Calculated properties

formula & space group & system & functional & remark & result & expt. \\
\hline
4H-tin(IV) sulfide & - & - & r2SCAN+rVV10 & - & electron DOS mass m$_{de}$ 0.95 m₀; effective density of states in the conduction band at 300 K 2.3e+19 cm⁻³; energy separation between the two lowest conduction bands 0.31 eV; hole effective mass 1.4 m₀; m*$_{DOS}$,h 6.4 m₀; effective density of states at the valence band edge at 300 K 4e+20 cm⁻³ & - \\
calcium acetylide-III & - & - & DFT-r2SCAN & without LO-TO splitting & maximum zone-center phonon frequency (no LO-TO splitting) 1931 cm-1 & CaC2 (I4/mmm): highest zone-centre phonon 1860 cm⁻¹ (powder) \\
VW$_{3}$Cr$_{2}$ & No. 123 & - & DFT-r2SCAN & - & (ρλ)_max (worst transport axis) 9.41 ×10⁻¹⁶ Ω m² & - \\
diamond cubic elemental silicon & No. 227 & complex formed by a substitutional As dopant and a substitutional Se dopant & DFT-HSE06 & shallow levels aren't counted & q$_{max}$ (most positive stable charge) 1 e; minimum stable charge 0 e & - \\
NiPdGaF$_{6}$ & No. 15 & evaluated at temperature T = 600 K & r2SCAN+U & - & κ$_{lat}$ (a axis) 2.0 W m⁻¹ K⁻¹; lattice contribution to the b-axis thermal conductivity 2.1 W m⁻¹ K⁻¹; c-axis lattice thermal conductivity 0.84 W m⁻¹ K⁻¹ & - \\
Li$_{2}$UGeSe$_{4}$ & No. 10 & - & DFT-r2SCAN & - & shortest U–Se distance 2.78 Å; shortest Ge–Se distance 2.82 Å; shortest Li–Se distance 2.83 Å & - \\
Bi2TeO6 & P21/c & Sn on Bi's site, in equilibrium with the phases into which the crystal would decompose & r2SCAN with HSE06 band edges & - & defect formation energy at mid-gap 2.43 eV & - \\
AgCu$_{2}$NbSe$_{4}$ & No. 111 & - & r2SCAN+rVV10 & - & energy above hull (E$_{hull}$) 0.0 meV atom⁻¹; cohesive energy of the solid 4.17 eV atom⁻¹; theoretical density 5.55 g/cm³ & - \\
CuCrZrS$_{4}$ & No. 74 & - & DFT-r2SCAN & - & normalized first moment of the occupied S 3p projected density of states about the VBM -3.51 eV & - \\
BaSrZr$_{2}$O$_{6}$ & No. 65 & holes & r2SCAN with spin–orbit coupling & - & peak relaxation-time-normalized power factor at 300 K 23 ×10¹⁰ W/(m K² s); peak relaxation-time-normalized power factor at 600 K 52 ×10¹⁰ W/(m K² s); peak relaxation-time-normalized power factor at 900 K 71 ×10¹⁰ W/(m K² s) & - \\
LaZr$_{2}$F$_{11}$ & No. 72 & - & DFT-r2SCAN & - & dω/dP of the highest-frequency phonon 8.4 cm-1/GPa; mode Grüneisen parameter γ(ω$_{max}$) 1.07; minimum mode Grüneisen parameter γ$_{min}$ (ω ≥ 50 cm-1) -8.5; elastic bulk modulus 81 GPa & - \\
BaZn$_{2}$Si$_{2}$ & No. 139 & - & DFT-r2SCAN & - & B$_{0}$ 68 GPa & - \\
NaLiMoO$_{4}$ & No. 82 & - & LAK & doubtful & hole eff. mass (directional harmonic avg.) 7.218 m₀ & - \\
Mo$_{3}$S$_{7}$Cl$_{4}$ & No. 14 & - & r2SCAN+rVV10 & - & average Bader volume of Mo 12.0 Å3; average Bader volume of S 24.0 Å3; average Bader volume of Cl 29.7 Å3 & - \\
AlTc$_{3}$O$_{12}$ & No. 161 & - & DFT-r2SCAN & - & avg. Bader charge (Al) 2.62 e; avg. Bader charge (Tc) 2.64 e; avg. Bader charge (O) -0.88 e & - \\
BaRhH$_{3}$ & No. 20 & - & r2SCAN shifted to the HSE06 gap & - & computed onset energy in excess of the band gap E$_{g}$ 0.01 eV; maximum theoretical PV efficiency for a 0.5-micrometer-thick absorber (direct absorption only) 32.5 % & - \\